Computed values

When BaMgO2 in P3121, #152 is calculated with r2SCAN, the electron–LO-phonon coupling constant αe is 2.40, the electron polaron stabilization energy is 126 meV, the electron polaron effective mass is 0.74 m_e and the averaged LO-phonon energy ELO is 51 meV.
When NaUO3 in Pnma (at 300 K) is calculated with r2SCAN+U, the force from third-order IFCs as % of that from second-order IFCs at classical thermal displacements is 15, the percent 4-phonon contribution to τ⁻¹ of heat-carrying phonons is 11 and the percentage contribution of tunneling to thermal conductivity is 14.
When amorphous Fe67Co17P11W5 is calculated with r2SCAN (remark: a learned potential made the glass; some cells are partly ordered), the phonon heat capacity Cv(500 K) in the harmonic approximation is 0.402 J/g·K and the phonon heat capacity Cv(600 K) in the harmonic approximation is 0.406 J/g·K.
We ran HSE06 on Cs3PuCl7 in Cm, #8 and found that its computed minimum vertical gap between the valence and conduction bands is 2.28 eV.
Experiment gives unstrained Ag3CuS2 (I41/amd) a volume of 18.41 Å³/atom (diffraction). We ran PBEsol on Ag3CuS2 in I41/a, #88 ((001) in-plane biaxial strain of -0.8%) and found that its volume per atom is 17.9 Å^3/atom.
When Rb3Ta2AsS11 in Cc is calculated with rVV10, the lattice parameter a is 14.661 Å, the lattice constant b is 12.825 Å, the cell length c is 9.624 Å and the β angle is 99.78 deg.
Measurements on MgF2 (P42/mnm) find a band gap of 12.4 eV (reflectance). When rutile magnesium difluoride in P42/mnm, #136 (with r2SCAN cell and atomic positions) is calculated with HSE06 with spin-orbit coupling, the computed band gap Eg is 9.47 eV.
We ran r2SCAN + SOC on negative charge carriers (e⁻) in mercury(II) sulfate (HgSO4) in Pmn21, #31 and found that its Seebeck coefficient α for a doping density of 1e+18/cm³ at 900 K is -516 μV/K, its Seebeck coefficient α for a doping density of 1e+19/cm³ at 900 K is -320 μV/K and its Seebeck coefficient α for a doping density of 1e+20/cm³ at 900 K is -142 μV/K.